Crystal, Space group, System, Functional, Result, experimental value
BaAlGe, P63/mmc, -, "PBEsol, harmonic, at constant volume", harmonic C_v(298 K) from PBEsol 70.5 J/(mol K), -
cubic PtBiSe, P2_13, -, PET-OMAD-S (machine-learned potential), min. optical phonon freq. at Γ (imag. as negative) 52.78 cm^-1; mean linear expansion coefficient α at 300 K 9.643 ppm/K; Grüneisen coefficient at a temperature of 300 K 1.609; heat capacity at 300 K under constant pressure 73.68 J/(mol K); entropy S at T = 298.15 K 126.45 J/(mol K), -
rhombohedral Bi, R-3m, -, PBEsol, mean linear expansion coefficient α at 300 K 9.648 ppm/K; Grüneisen coefficient at a temperature of 300 K 0.901; heat capacity at 300 K under constant pressure 25.03 J/(mol K); entropy S at T = 298.15 K 55.72 J/(mol K), "linear thermal expansion coefficient = 13.4 10⁻⁶/K (hexagonal, 273 to 373 K), Grüneisen parameter = 1.11 (298 K), heat capacity = 25.5 J/(mol K) (near room temperature), standard entropy = 56.7 J/(mol K) (298.15 K, evaluated compilation)"
orthorhombic PtSnSe, Pmn2_1, element: Sn, "a learned potential, harmonic, on a structure that the potential relaxed and DFT didn't", "first phononic band gap edge ratio from a machine-learned interatomic potential (upper/lower, 1 when there is no gap) 1; ZPE (MLIP) 29.2 meV atom⁻¹; vibrational entropy at 298 K by a learned potential 103.8 J/(mol K); average vibrational frequency of Sn from a machine-learning potential 155 cm^-1; 1D u_rms (Sn, 298 K, ML potential) 0.072 Å", -